DFT results

Task: estimate the r²SCAN result for CsKHfCl6 in F-43m.
Answer: net magnetic moment μ 0.00 μ_B/atom

Task: estimate the r2SCAN+rVV10 result for trigonal BiGeNbO₆ in P312.
Answer: net magnetic moment μ 0.00 μ_B/atom

Task: estimate the r²SCAN result for cubic Cu₃AsS₄ in P-43m.
Answer: net magnetic moment μ 0.00 μ_B/atom

Q: What does PBEsol give for KNb2O5 in I-4m2?
A: The net magnetic moment μ is 0.00 μ_B/atom.

Q: What does PBE give for hexagonal Ti₂VIr₃Ga₃ intermetallic in P6₃/mcm?
A: The net magnetic moment μ is 0.00 μ_B/atom.

Q: What does r²SCAN give for cubic CoNi intermetallic in Fd-3m?
A: The net magnetic moment μ is 1.26 μ_B/atom.
Experiment gives CoNi (alloy, Fm-3m) a saturation moment per atom of 1.235 μB (magnetic induction).

Q: What does r²SCAN give for tetragonal WOCl₃ in P-42₁m?
A: The net magnetic moment μ is 0.00 μ_B/atom.

Task: estimate the r²SCAN result for tetragonal NaIrSn₄ intermetallic in I4/mcm.
Answer: net magnetic moment μ 0.00 μ_B/atom

Q: What does PBEsol give for monoclinic LuBi(BO₃)₂ in Pc?
A: The net magnetic moment μ is 0.00 μ_B/atom.

Q: What does r²SCAN give for orthorhombic ZrFe₂SiB in Cmcm?
A: The net magnetic moment μ is 0.00 μ_B/atom.

Q: What does r²SCAN give for LuOs2Ge2 in I4/mmm?
A: The net magnetic moment μ is 0.00 μ_B/atom.

Task: estimate the PBE result for rhombohedral nickel sulfide Ni₃S₈ in R-3.
Answer: net magnetic moment μ 0.00 μ_B/atom